Computed values

When MgIn2Se2S2 (R-3m, no. 166) is calculated with r2SCAN+rVV10, the shear modulus is 16.6 GPa, the modulus of elasticity in tension is 43.0 GPa, the Poisson's ratio ν is 0.30, the D_calc is 4.43 g/cm³, the bulk modulus under hydrostatic loading is 33.4 GPa and the universal anisotropy index A^U is 1.3.
We ran r²SCAN on Y2Cu4ZnGe3 (P-4m2, no. 115) and found that its DOS(EF) is 0.30 per eV per atom.
We ran r²SCAN on Bi2WO6 (bismuth tungsten oxide) (Pca21, no. 29) (remark: signs depend on the cell's orientation) and found that its piezoelectric stress coefficient e15 is -3.27 C m⁻², its piezoelectric stress coefficient e24 is 0.23 C m⁻², its piezoelectric stress coefficient e31 is -2.28 C m⁻², its piezoelectric stress coefficient e32 is -0.99 C m⁻² and its piezoelectric stress coefficient e33 is -3.30 C m⁻².
When the (100) surface of Tl2ZnF4 (I4/mmm) (6.2 Å film) is calculated with HISS, the calculated direct band gap is 4.375 eV.
When tetragonal copper cadmium germanium selenide is calculated with r²SCAN, the shear modulus is 24.9 GPa, the modulus of elasticity in tension is 66.3 GPa, the Poisson's ratio ν is 0.33, the D_calc is 5.65 g/cm³, the bulk modulus under hydrostatic loading is 64.0 GPa and the universal anisotropy index A^U is 0.92. In the lab, Cu2CdGeSe4 (I-42m) shows a density of 5.707 g/cm³ (stannite, 300 K, X-ray).
When K6Yb3P5S20 (C2/c, no. 15) is calculated with revPBE+D3 (remark: it relaxed far from the starting structure), the lattice constant a is 26.813 angstrom, the unit-cell edge length b is 12.334 angstrom, the length of lattice vector c is 24.783 angstrom and the beta is 116.91 °.
When YAu3O3 (R-3c) is calculated with r²SCAN, the magnetic moment per atom is 0.00 μ_B/atom.
We ran r²SCAN on AcCuMgSe3 (P21/m, no. 11) and found that its convex hull distance ΔE_hull is 16 meV/atom, its atomisation energy per atom is 4.30 eV per atom, its D_calc is 6.32 g/cm³ and its DFT+SOC formation energy is -1.507 eV per atom.
When PdAg2Cu3Sn6 (P3m1) (+2% uniaxial strain along [0001], other dimensions held) is calculated with r²SCAN, the near-Fermi-level density of states (DOS, window half-width ≈ 0.4 eV) is 0.355 states/eV per atom, the ΔE vs. the undeformed cell is 3.019 meV/atom and the uniaxial stress (tension positive) is 2.573 GPa.
When Ni8AlGe2 (Immm) is calculated with r²SCAN, the formation energy from the elements is -0.27 eV per atom.
When Ca2SnO4 (dicalcium stannate) (Pccn, no. 56) is calculated with r²SCAN, the formation energy from the elements is -2.66 eV per atom.
We ran r²SCAN on Ca3F7 (C2/m, no. 12) and found that its smallest fluorine–fluorine separation d_min is 2.13 angstrom and its nearest-neighbour Ca–F distance is 2.32 angstrom.
When Am2O2Se (P-3m1, no. 164) is calculated with r²SCAN, the EFG Vzz (O) is -0.69 ×10²¹ V/m², the electric field gradient asymmetry η at the oxygen nucleus is 0.00, the modulus of the oxygen nuclear quadrupole coupling e²Qq/h is 0.428 MHz, the O NQR frequency ν_NQR (highest line) is 0.128 MHz, the EFG Vzz (Se) is 8.59 ×10²¹ V/m² and the electric field gradient asymmetry η at the selenium nucleus is 0.00.
When Ca5Te4S (Immm) is calculated with r2SCAN+rVV10, the electron effective mass along b is 0.33 mₑ, the electron m* (∥ a) is 0.42 mₑ and the effective mass of electrons along the crystallographic c axis is 0.58 mₑ.
We ran N12 on ordered Ga0.4Al0.6P (Cm, no. 8) and found that its median ħω of optical transitions is 4.771 eV.
When Co2Pt9Cu (P4/mmm, no. 123) is calculated with r²SCAN, the magnetic moment per atom is 0.00 μ_B/atom.
When Ag2CuTaTe4 (P-42m, no. 111) is calculated with rev-vdW-DF2, the calculated direct band gap is 1.649 eV.
When Fr3Na(O2)4 (I-42m, no. 121) is calculated with r²SCAN, the convex hull distance ΔE_hull is 42 meV/atom, the D_calc is 5.00 g/cm³ and the DFT+SOC formation energy is -0.840 eV per atom.
When RbNaNiAs2 (Cmcm, no. 63) is calculated with r2SCAN shifted to the HSE06 gap, the long-wavelength index of refraction is 2.86, the ε∞ is 8.17, the optical constant n at 589 nm is 4.20, the birefringence Δn at long wavelengths is 0.305, the birefringence Δn at 589 nm is 1.072 and the E_onset (direct absorption, α = 1/μm) is 2.02 eV.
We ran r²SCAN on the (010) surface of LaCuTeS (P21/c, no. 14) (top layer S, then Cu, from the bulk band edges) and found that its E_vac − E_CBM is 4.47 eV.
We ran RPBE on half-Heusler MnNiSb (F-43m) and found that its Mn spin moment is 3.70 μ_B and its Ni spin moment is 0.23 μ_B. When it is measured, the ordered moment is 3.79 μB (for Mn, 15 K, polarized neutron scattering) and the ordered moment is 0.19 μB (for Ni, 15 K, polarized neutron scattering).
When EuC2 (I4/mmm) is calculated with r²SCAN, the atomic volume is 16.7 A^3/atom. Measurements on EuC2 (C2/c) find a volume of 18.70 Å³/atom (298 K, diffraction).
We ran HSE06 on Ba4CuAuBi2 (P4/mmm, no. 123) and found that its calculated direct band gap is 0.951 eV and its harmonic average of the effective mass of holes over crystal directions is 0.150 mₑ.
We ran r2SCAN+rVV10 on CsYTiS4 (P21/m, no. 11) and found that its convex hull distance ΔE_hull is 33 meV/atom, its atomisation energy per atom is 5.07 eV per atom and its D_calc is 3.37 g/cm³.
When the (110) surface of Hg3TeS2 (Cc, no. 9) (top layer Hg, then Te and Hg and, on the other side, top layer Te, then Hg and S) is calculated with r2SCAN+rVV10, the avg. surface energy γs is 0.40 J/m2 and the directionally averaged mean tensile surface stress f is 0.2 N/m.
When LuScSe2 (P4/mmm, no. 123) is calculated with LDA, the formation energy from the elements is -1.70 eV per atom.
We ran r²SCAN on LaRu2Sb2 (I4/mmm, no. 139) and found that its DOS(EF) is 0.44 per eV per atom.
We ran r²SCAN on Al3B3P4As2 (P3m1) and found that its polycrystalline shear wave velocity is 4.705 km s⁻¹ and its elastic Debye temperature θD is 606.1 K.
When Na on Rh's site in NaRhZrO4 (Imma) is calculated with DD-RSH-CAM (remark: further charges may be stable), the charge-state transition level (-/2-) referenced to the VBM is 1.72 eV and the charge-state transition level (-/2-) under the CBM is 3.01 eV.
We ran LDA on Pb2CdSe2Te (P3m1, no. 156) and found that its lowest optical-branch frequency at the BZ center (negative for an imaginary mode) is 50.07 cm^-1.
We ran r²SCAN on UNp4S10 (I4/m) and found that its effective mass of conduction electrons within the a–b plane is 8.2 mₑ and its effective mass of electrons along the crystallographic c axis is 6.8 mₑ.
We ran optB88-vdW on Rb2AgVS4 (Fddd, no. 70) and found that its formation energy from the elements is -1.07 eV per atom.